Calculated properties

Ru3Mo3Ni2 (space group P4mm, #99) was studied in MACE-MPA-0 (machine-learned potential), where its stiffness matrix element C44 equals 118.8 GPa, its VRH Poisson's ratio equals 0.337, its longitudinal sound velocity v_l (polycrystalline) equals 6.232 km s⁻¹, its transverse wave speed c_T in a polycrystalline solid equals 3.094 km s⁻¹ and its elastic Debye temperature θ_D equals 430.5 K.

Mo2N3 (space group Cm) was studied in r2SCAN meta-GGA, where its color coordinate L* equals 72, its a* equals 1, its CIE 1976 b* coordinate equals 1 and its CIELAB chroma C* equals 1.

Within r2SCAN+rVV10, I41/amd Mo2N(100) on Pm-3m BaSnO3(100), fit 2 is found to have a shortest nearest-neighbour distance across the interface of 2.19 Å and an interface dipole (ID) of 0.398 eV.

Within r2SCAN meta-GGA, Mg2Co3Ni9P7 (space group P-6, #174) is found to have a B_0 of 170 GPa.

Within r2SCAN meta-GGA, CuMgZn2S4 (space group I-42m, #121) is found to have an electric field gradient V_zz at S of -3.79 ×10²¹ V/m², a sulfur electric field gradient (EFG) asymmetry parameter of 0.11, an unsigned quadrupole coupling constant (QCC) of S of 6.36 MHz and a position of the highest-frequency peak in the sulfur NQR spectrum of 3.19 MHz.

Within r2SCAN with spin–orbit coupling, Ca3GeO (space group Pnma, #62) (remark: The undoped crystal's own electrons and holes change the coefficient by 10 μV/K or more up to 10¹⁸ per cm³ at 600 K and up to 10¹⁹ at 900 K, and the second set's often at heavier doping and lower temperature too. Those values hang on the gap, and on giving electrons and holes the same relaxation time. r2SCAN usually makes a gap too narrow. HSE06 gives these bands a gap of 0.65 eV) is found to have a c-axis Seebeck coefficient α_c (undoped, T = 600 K) of 19 μV/K and a c-axis Seebeck coefficient α_c (undoped, T = 900 K) of 33 μV/K.

Within r2SCAN meta-GGA, AgCuGa2Se4 (space group I-4) is found to have an ε_inf of 8.94, a lattice contribution to the static dielectric constant of 2.61, a RI of 2.99, a Δn of 0.006, a below-bandgap Fresnel reflectance of 0.249 and a clamped-ion polarisability of 32.3 Å³ per formula unit.

Within r2SCAN meta-GGA, SrAg6Al4 (space group P-6m2, #187) is found to have an ε_2^inter(0.5 eV) of 113, an ε_2^inter(0.75 eV) of 66, an ε_2^inter(1 eV) of 39, an ε_2^inter(1.25 eV) of 26, an ε_2^inter(1.5 eV) of 16 and an ε_2^inter(2 eV) of 12.

Within r2SCAN+U, xanthiosite (Ni3(AsO4)2) (space group P21/c, #14) is found to have an average volume per atom of 10.8 Å³/atom. Measurements on Ni3(AsO4)2 (P21/c) find a volume of 10.79 Å³/atom (diffraction).

Within r2SCAN meta-GGA, Sc2Se2S (space group C2/m, #12) is found to have an rms vibrational amplitude of S in the a direction at 298 K of 0.083 Å, an rms vibrational amplitude of S in the b direction at 298 K of 0.092 Å and an rms displacement of S along c at 298 K of 0.085 Å.

Within r2SCAN meta-GGA, Mg2CoIrGe2 (space group Ibam, #72) is found to have an unsigned quadrupole coupling constant (QCC) of Co of 22.7 MHz, a position of the highest-frequency peak in the cobalt NQR spectrum of 4.65 MHz, an electric field gradient V_zz at Ge of -4.03 ×10²¹ V/m², an unsigned quadrupole coupling constant (QCC) of Ge of 19.1 MHz and a position of the highest-frequency peak in the germanium NQR spectrum of 3.18 MHz.

Within HSE06 with spin–orbit coupling, hole-type charge carriers in zinc-blende GaAs (space group F-43m, #216) is found to have a Seebeck coefficient (1e+18 cm⁻³ doping, 300 K) of 431 μV/K, a Seebeck coefficient (1e+19 cm⁻³ doping, 300 K) of 240 μV/K, a Seebeck coefficient (1e+20 cm⁻³ doping, 300 K) of 95 μV/K and a Seebeck coefficient (1e+21 cm⁻³ doping, 300 K) of 37 μV/K.

Within r2SCAN+U, SrCrAsO6 (space group P312, #149) (at 600 K) is found to have a frequency at which the normalised accumulated lattice thermal conductivity reaches 50% of 65 cm⁻¹ and a frequency at which the normalised accumulated lattice thermal conductivity reaches 90% of 208 cm⁻¹.

Within PBEsol+DMFT at 600 K with a fixed double counting, Ta2FeB2 (space group P4/mbm, #127) (double counting: fixed, bands: pbesol, kelvin: 600) is found to have a minimum of the magnetic-ion character at the VBM and at the CBM (DMFT, 0 if gapless or if the gap is set by a wide band) of 0.00 %.

The (010) surface of C30H26Cu3N4O10 (space group P-1) (ending in H (out of 4 H) over half a plane of H, C, C, half a plane of H, C, 3 H (out of 4 H) and C, from the bulk band edges) was studied in r2SCAN+rVV10, where its surface electron affinity χ equals 3.67 eV.

SrTa3Se6 (space group P63/mcm) was studied in r2SCAN+rVV10, where its number of 5d electrons per tantalum atom in filled states equals 4.0, its DOS-weighted average of E − E_F over occupied Ta 5d states equals -2.76 eV, its number of 4p electrons per selenium atom in filled states equals 4.5 and its DOS-weighted average of E − E_F over occupied Se 4p states equals -3.58 eV.